{"compound": "Li2SnGeSe3S", "space_group": "Cm", "system": "+1.6% biaxial strain in the (100) plane, other dimensions held", "method": "BEEF-vdW", "energy relative to the unstrained structure [meV atom⁻¹]": 3.076, "direction-averaged in-plane stress σip (positive for tension) [GPa]": 1.199}
{"compound": "Ag2 Al1 Ga1 Te4", "space_group": "I-4", "system": "Ag-site Tm, 2a site (0, 0, 0), most favorable growth conditions for the defect", "method": "r2SCAN+rVV10 with HSE06 band edges", "remark": "further charges may be stable", "formation energy for EF in the middle of the band gap [eV]": 2.50}
{"compound": "HgC3NH4Cl2", "space_group": "P-1", "method": "r2SCAN+rVV10", "NN H–C separation [Å]": 1.09, "NN N–C separation [Å]": 1.33, "NN Hg–Cl separation [Å]": 2.38}
{"compound": "Ca2 Ge1 O4", "space_group": "Fddd", "system": "Ge-site In, on 1 of 4 sublattice sites", "method": "PBEsol", "net μ_spin per cell [Bohr magnetons]": 1, "maximum atom-resolved spin moment [Bohr magnetons]": 0.151}
{"compound": "Co2MnGe", "space_group": "Fm-3m", "method": "RPBE", "local spin moment on Co [Bohr magnetons]": 1.02, "local spin moment on Mn [Bohr magnetons]": 3.04, "experiment": "ordered moment = 0.93 μB (for Co, XMCD), ordered moment = 3.25 μB (for Mn, XMCD)"}
{"compound": "Au6 Zn1", "space_group": "P4/mmm", "method": "r2SCAN", "DOS at EF [per eV per atom]": 0.25}
{"compound": "As1 O5 Sb1", "space_group": "C2/c", "method": "r2SCAN", "vibrational frequency with the highest IR intensity [1/cm]": 801, "maximum IR mode intensity [km/mol]": 1048, "ΣI_IR [km/mol]": 4858, "largest ωLO among the polar modes [1/cm]": 962}
{"compound": "Ru1 Sc2", "space_group": "I4/mmm", "method": "r2SCAN", "fraction of incident sunlight absorbed by an opaque specimen [%]": 45, "visible light transmission (VLT) through a 10 nm film [%]": 32, "spectral width of the indefinite-permittivity range [eV]": 0.06, "mean ε2 over 800–2500 nm (interband only, no Drude term)": 41}
{"compound": "P1 Re2", "space_group": "Pnma", "method": "r2SCAN+D3", "bulk modulus K [GPa]": 326, "experiment": "bulk modulus = 304 GPa (powder)"}
{"compound": "Br9 Cs3 V2", "space_group": "P63/mmc", "method": "r2SCAN+U+rVV10", "average phonon frequency of the Cs atoms [1/cm]": 53, "average phonon frequency of the V atoms [1/cm]": 218, "average phonon frequency of the Br atoms [1/cm]": 103}
{"compound": "Cr1 Ge1 Ir1 O6", "space_group": "P42nm", "method": "r2SCAN+U", "E_above_hull [meV atom⁻¹]": 18, "theoretical density [g/cm^3]": 7.65, "formation energy with SOC [eV atom⁻¹]": -1.693}
{"compound": "Cs3 F9 Fe2", "space_group": "P63/mmc", "system": "neutral vacant Fe site, Fe-rich growth conditions", "method": "r2SCAN+U", "defect formation energy [eV]": 10.8}
{"compound": "La1 Mg1 Pd1 (10-10) surface", "space_group": "P-62m", "system": "13.2 Å thick film", "method": "r2SCAN", "surface energy σ [J m⁻²]": 1.0}
{"compound": "Co1 Hf9 Mo4", "space_group": "P63/mmc", "method": "r2SCAN", "DOS at EF [per eV per atom]": 0.87}
{"compound": "Y2HfIr3", "space_group": "P4/mmm", "method": "PET-MAD-S 1.6 (machine-learned potential)", "Hill shear modulus [GPa]": 44.90, "polycrystalline Young's modulus (Hill) [GPa]": 122.3, "elastic stiffness constant C11 [GPa]": 183.5, "elastic stiffness constant C12 [GPa]": 129.4, "elastic stiffness constant C13 [GPa]": 120.5, "elastic stiffness constant C33 [GPa]": 220.7}
{"compound": "Au2 Ba1 In2 (302) surface", "space_group": "Pnma", "method": "r2SCAN", "surface energy σ [J m⁻²]": 0.7}
{"compound": "hexagonal Ru(10-10)/tetragonal Sr2ZnN2(110)", "method": "r2SCAN+rVV10", "shortest interatomic distance across the interface [Å]": 2.03, "interfacial dipole [eV]": 2.71}
{"compound": "Ag5 Bi1 Se4", "space_group": "Immm", "method": "r2SCAN+SOC", "remark": "The undoped crystal's own electrons and holes change the coefficient by 10 μV/K or more up to 10¹⁹ per cm³ at 300 K, up to 10²⁰ at 600 K and up to 10²⁰ at 900 K, and the second set's often at heavier doping and lower temperature too. Those values, of which some even have their sign reversed, hang on the gap, and on giving electrons and holes the same relaxation time. r2SCAN usually makes a gap too narrow. HSE06 gives these bands a gap of 0.43 eV", "intrinsic electrical conductivity divided by the relaxation time at 300 K [×10¹⁸ per Ω m s]": 0.95, "intrinsic electrical conductivity divided by the relaxation time at 600 K [×10¹⁸ per Ω m s]": 4.9, "intrinsic electrical conductivity divided by the relaxation time at 900 K [×10¹⁸ per Ω m s]": 11}
{"compound": "Ir2 S2 Y7", "space_group": "Imm2", "method": "r2SCAN", "4d-projected local density of states at the Fermi level per eV per yttrium atom": 0.64, "5d-projected local density of states at the Fermi level per eV per iridium atom": 0.19, "3p-projected local density of states at the Fermi level per eV per sulfur atom": 0.025}
{"compound": "Co4 Mn3 Si1", "space_group": "I4/mmm", "method": "r2SCAN", "shear modulus μ [GPa]": 127, "E-modulus [GPa]": 319}
{"compound": "P63/mmc Tc(10-10) on Fm-3m MgO(100)", "method": "r2SCAN+rVV10", "remark": "this method failed a lab check: work of separation", "work of separation W_sep [J m⁻²]": 1.03}
{"compound": "NaGeN", "space_group": "P63mc", "system": "(10-11) surface", "method": "r2SCAN", "remark": "may be polar", "surface energy σ [J m⁻²]": 1.0}
{"compound": "Al1 Ti2 Zn2", "space_group": "Cmmm", "method": "r2SCAN", "plasma frequency [eV]": 3.26, "root mean square (RMS) electron velocity on the Fermi surface [×10⁵ m/s]": 3.70, "figure of merit ρ0λ [×10⁻¹⁶ Ω m²]": 18.7, "minimum unscreened plasma frequency [eV]": 2.49, "ħω_p (max) [eV]": 4.34, "ρλ product along the best axis [×10⁻¹⁶ Ω m²]": 11.4}
{"compound": "F3 H1 Na4", "space_group": "Pm-3m", "method": "AM05", "remark": "without LO-TO splitting", "top zone-centre optical mode [1/cm]": 768}